Be2SiO4 (space group R-3)
functional: HSE06
computed E_g^dir: 7.97 eV
ρ_calc: 2.97 g/cm³
decomposition energy (negative if stable): -2 meV/atom
expt.: band gap 8.5 eV (single crystal, 300 K, estimate from VUV reflection and luminescence excitation spectra), density 2.98 g/cm³ (phenakite, 298 K)

α-ZnCl2
functional: r2SCAN
volume per atom: 25.8 Å3/atom
expt.: ZnCl2 (P21/c): volume 25.33 Å³/atom (diffraction)

TaWMo2 (space group Fm-3m, cubic)
functional: PET-OMAD-S (machine-learned potential)
G_Hill: 93.85 GPa
E_Hill: 250.5 GPa
elastic stiffness c11: 412.8 GPa
elastic stiffness c12: 172.6 GPa
elastic stiffness c44: 79.52 GPa
polycrystalline Poisson's ratio ν (Hill average): 0.335

NaLa2Sb4 (space group P-4m2, tetragonal)
functional: PBE
ρ_calc: 5.60 g/cm³
decomposition energy (negative if stable): 108 meV/atom
cohesion energy: 3.63 eV per atom
D(E_F): 1.04 per eV per atom